At the HSE level, Ca4PNBr2 (P2/m) shows a computed min. direct gap of 2.16 eV and a computed energy gap including spin-orbit interaction of 2.16 eV.

According to HSE, LiTl2PaSe4 (P2/m) has a computed min. direct gap of 2.04 eV, a computed energy gap including spin-orbit interaction of 1.28 eV and a computed SOC-corrected minimum direct gap of 1.74 eV.

At the HSE level, antiperovskite Ca3PbO shows a computed min. direct gap of 0.41 eV and a computed energy gap including spin-orbit interaction of 0.00 eV.

According to HSE, RbSiAsS4 (P21/m) has a computed min. direct gap of 3.03 eV and a computed energy gap including spin-orbit interaction of 2.92 eV.

At the HSE level, Ba5PuN4H2 (Amm2, No. 38) shows a computed min. direct gap of 2.12 eV.

According to r2SCAN+rVV10, LaCu(CO3)2 (Pbcn, No. 60) (without spin polarization) has a computed min. direct gap of 3.33 eV.

According to HSE, SrEu2(AsO4)2 (R-3m) has a computed min. direct gap of 2.43 eV.

At the HSE level, BiCmCl6 (C2, No. 5) shows a computed min. direct gap of 5.05 eV and a computed energy gap including spin-orbit interaction of 4.20 eV.

At the r²SCAN level, MgSnSi4O10 (P4/ncc) shows a computed min. direct gap of 3.67 eV and a computed energy gap including spin-orbit interaction of 3.64 eV.

At the r²SCAN level, Rb2TcCl2F4 (C2/m, No. 12) shows a computed min. direct gap of 2.34 eV.

According to HSE, Ag2HgGeS4 (Pc, No. 7) has a computed min. direct gap of 1.54 eV and a computed energy gap including spin-orbit interaction of 1.53 eV.

Experiment gives KSrPS4 (Pnma) a band gap of 3.92 eV (orthorhombic, TlEuPS4 type, powder, 300 K, UV-vis diffuse reflectance). At the HSE level, KSrPS4 (Pnma) shows a computed min. direct gap of 3.75 eV and a computed energy gap including spin-orbit interaction of 3.73 eV.